DFT (r2SCAN) predicts that CaZnSi2O6 clinopyroxene has a Fröhlich polaron constant α of conduction electrons of 2.10, a stabilisation energy of the electron polaron of 146 meV, an effective mass of the electron polaron of 0.63 mₑ, a Fröhlich polaron coupling constant for holes of 5.43, a binding energy of the hole polaron of 404 meV and an effective LO phonon energy ħω_LO of 68 meV.
r2SCAN+rVV10 predicts that a SnS/CdI2 van der Waals heterostructure has a binding energy per unit area of 12.83 meV Å⁻², an interlayer distance of 3.618 Å and an interfacial dipole of 0.096 eV.
r2SCAN with spin–orbit coupling gives Cu2SiSe3 in Cc (remark: The undoped crystal's own electrons and holes change the coefficient by 10 μV/K or more up to 10¹⁸ per cm³ at 600 K and up to 10¹⁹ at 900 K, and the second set's often at heavier doping and lower temperature too. Those values, of which some even have their sign reversed, hang on the gap, and on giving electrons and holes the same relaxation time. r2SCAN usually makes a gap too narrow. HSE06 gives these bands a gap of 1.37 eV) a thermopower S (undoped, best-conducting direction, 600 K) of -254 μV K⁻¹, a thermopower S (undoped, best-conducting direction, 900 K) of -180 μV K⁻¹, an intrinsic thermopower along the second most conductive direction at 600 K of -425 μV K⁻¹, an intrinsic thermopower along the second most conductive direction at 900 K of -285 μV K⁻¹, a Seebeck coeff. (intrinsic, 3rd most conductive direction, 600 K) of -458 μV K⁻¹ and a Seebeck coeff. (intrinsic, 3rd most conductive direction, 900 K) of -262 μV K⁻¹.
MS-PBEl predicts that trigonal CoNiCl6 in No. 162 has a spin polarization around the Fermi energy of 99.99 % and a maximum local spin moment of 0.965 μB.
r2SCAN+rVV10 gives trigonal Mg2Al2Se3S2 in No. 164 (at 300 K) a lattice heat conductivity of 8.4 W/m·K, a lattice thermal conductivity without isotope scattering of 8.8 W/m·K, a lattice thermal conductivity at a grain size of 100 nm of 5.3 W/m·K, a lattice component of thermal diffusivity of 5.0 mm²/s, an isochoric heat capacity per unit volume of 1.69 MJ/(m³ K) and an anharmonic phonon linewidth as a percentage of phonon frequency (weighted by heat capacity) of 1.6.
DFT (r2SCAN) predicts that monoclinic PrY3S6 in No. 11 (at 300 K) has a frequency at which the normalised accumulated lattice thermal conductivity reaches 50% of 50 cm⁻¹ and a frequency at which the normalised accumulated lattice thermal conductivity reaches 90% of 123 cm⁻¹.
r2SCAN+D3(BJ) gives cubic Li2O in No. 225 (+2.25% shear strain between [001] and [110]) a lowest zone-center optical phonon frequency (negative if imaginary) of 466.0 cm⁻¹, an average high-frequency dielectric constant of 2.732 and a mean long-wavelength refractive index of 1.653. In experiments on unstrained Li2O (Fm-3m), the electronic permittivity is 2.68 (infrared reflectivity) and the refractive index is 1.644 (at 589 nm, handbook value).
DFT (r2SCAN) gives Zr4GaC2Sb in P-6m2 a CIE L* of 75, a CIELAB a* (+ red, − green) of 3, a b* of 6 and a chroma C* of 7.
DFT (r2SCAN) gives trigonal Cs3RbCa2F9 in No. 164 a volume magnetization μ_0M of 0.037 T and a Fermi-level spin polarization of -100 %.
DFT (PBEsol) predicts that Zr2Al3 in Fdd2 has a density of states within about 0.2 eV of the Fermi energy of 0.576 states/eV per atom.
r2SCAN+rVV10 predicts that triclinic Cu2AsBr5 in No. 1 has an E_hull of 96 meV/atom, an atomisation energy per atom of 2.67 eV atom⁻¹ and a calculated density of 4.37 g/cm3.
DFT (r2SCAN) gives hexagonal La2Co12As7 in No. 174 a V/N of 14.0 Å3/atom.
DFT (r2SCAN) predicts that orthorhombic Ni3GeS in No. 26 has a minimum nickel–sulfur bond distance d_min of 2.17 Å and a minimum nickel–germanium bond distance d_min of 2.28 Å.
HISS predicts that tetragonal Ge5Si3 in No. 115 has a calculated E_g^dir of 1.316 eV.
DFT (r2SCAN) gives orthorhombic TlIn2GaTe4 in No. 23 a magnetic moment of 0.00 μ_B/atom.
DFT (r2SCAN) predicts that La2(CN2)3 in C2/m has a lattice thermal conductivity along the most conductive direction at 300 K (BTE, r2SCAN) of 7.50 W/m·K.
r2SCAN+U shifted to the HSE06 gap predicts that monoclinic NiV3(PO4)4 in No. 6 has a calculated onset energy in excess of the band gap E_g of 0.16 eV, an optical absorption edge at 10 μm⁻¹ (direct transitions only) of 1.73 eV and a η_max of an ideal 0.5 μm thick solar cell (direct transitions only) of 24.8 %.
hybrid DFT (HSE06) predicts that cubic RuAl2 in No. 225 has a density of states within about 0.2 eV of the Fermi energy of 0.334 states/eV per atom and an avg. Fermi velocity v_F of 9.700 10⁵ m/s.
r2SCAN+rVV10 gives tetragonal BiOI in P4/nmm (at 300 K) a frequency at which the normalised accumulated lattice thermal conductivity reaches 50% of 41 cm⁻¹ and a frequency at which the normalised accumulated lattice thermal conductivity reaches 90% of 126 cm⁻¹.
r2SCAN+rVV10 gives the (100) monoclinic PdH2S4O14 surface in No. 14 (H-terminated, with O beneath, from the bulk band edges) a VBM depth below vacuum of 7.46 eV.
DFT (r2SCAN) gives tetragonal Mn2AuGa in No. 123 a Mn 3d partial density of states at the Fermi level per eV per Mn atom of 0.38, an Au 5d partial density of states at the Fermi level per eV per Au atom of 0.079, a Ga 4s partial density of states at the Fermi level per eV per Ga atom of 0.067 and a Ga 4p partial density of states at the Fermi level per eV per Ga atom of 0.32.
derived from HSE06, and from the study of doping limits (r2SCAN+rVV10, against HSE06's band edges) gives triclinic CsZn4Ga3Al2Te3Se9 in No. 1 a doping-limit window width of 0.57 eV.
r2SCAN+U gives rhombohedral Bi2FeAlO6 in No. 146 an rms vibrational amplitude of bismuth in the c direction at 298 K of 0.072 Å, a square root of the mean-square displacement (MSD) of Bi along an axis normal to c at 298 K of 0.087 Å, an rms vibrational amplitude of iron in the c direction at 298 K of 0.072 Å, a square root of the mean-square displacement (MSD) of Fe along an axis normal to c at 298 K of 0.074 Å, an rms vibrational amplitude of aluminum in the c direction at 298 K of 0.071 Å and a square root of the mean-square displacement (MSD) of Al along an axis normal to c at 298 K of 0.068 Å.
PBEsol+DMFT at 600 K gives cubic ZnFe3N4 in No. 215 (double counting: following, bands: pbesol, kelvin: 600) a magnetic-ion contribution to the states at the poorer edge of the DMFT gap (0 if there is no gap or a wide band sets it) of 0.00 %.
r2SCAN with HSE06 band edges predicts that a missing yttrium atom in bixbyite Y2O3 (site 8a at 0 0 0) has a zero-phonon line energy E_ZPL for capture of an electron by the defect with charge -2 of 3.66 eV, a Franck-Condon shift d_FC for capture of an electron by a center of charge -2 of 1.13 eV, a mean phonon energy E_ph for capture of an electron by the -2 charge state of 49 meV, a lower limit on the Huang–Rhys factor for electron capture by a center of charge -2 of 22.9, a classical barrier for nonradiative electron capture in the -2 charge state of 1.42 eV and an emission maximum assuming radiative electron capture by a center of charge -2 of 2.54 eV.
r2SCAN with spin–orbit coupling predicts that Zr8Fe3Cu in C222 has a magnetocrystalline anisotropy constant of 0.034 MJ/m³, a MAE of 0.016 meV per magnetic atom and a μ₀M_spin of 0.22 T.
r2SCAN+U shifted to the HSE06 gap gives rhombohedral K3Na3CoF8 in No. 166 a long-wavelength refractive index of 1.38, an ion-clamped dielectric constant of 1.91, a refractive index at 589 nm of 1.39, a birefringence in the long-wavelength limit of 0.003, a birefringence at a wavelength of 589 nm of 0.003 and an Abbe's number of 86.
DFT (r2SCAN) predicts that rhombohedral SrCuGaAl in No. 160 has a mean net atomic charge of Sr from Bader analysis of 1.34 e, a mean net atomic charge of Cu from Bader analysis of -1.35 e, a mean net atomic charge of Ga from Bader analysis of -0.91 e and a mean net atomic charge of Al from Bader analysis of 0.92 e.
DFT (r2SCAN) gives La3Cu4Si4 in Immm an electron occupation of the 5d subshell per lanthanum atom of 2.3, a centroid of the occupied La 5d PDOS (E_F = 0) of -2.41 eV, an electron occupation of the 4f subshell per lanthanum atom of 0.2, a centroid of the occupied La 4f PDOS (E_F = 0) of -1.87 eV, an electron occupation of the 3d subshell per copper atom of 9.7 and a centroid of the occupied Cu 3d PDOS (E_F = 0) of -3.40 eV.
DFT (r2SCAN) predicts that monoclinic KC4O3N2H4Br in No. 14 has a bulk elastic modulus of 15 GPa.
DFT (r2SCAN) predicts that tetragonal Ba2IrAuGe in No. 129 has a mean net atomic charge of Ba from Bader analysis of 1.20 e, a mean net atomic charge of Ir from Bader analysis of -0.83 e, a mean net atomic charge of Au from Bader analysis of -1.42 e and a mean net atomic charge of Ge from Bader analysis of -0.14 e.
mTASK gives orthorhombic ScIn2N3 in No. 71 a directional harmonic mean hole mass ⟨1/m_h*⟩⁻¹ of 0.435 mₑ.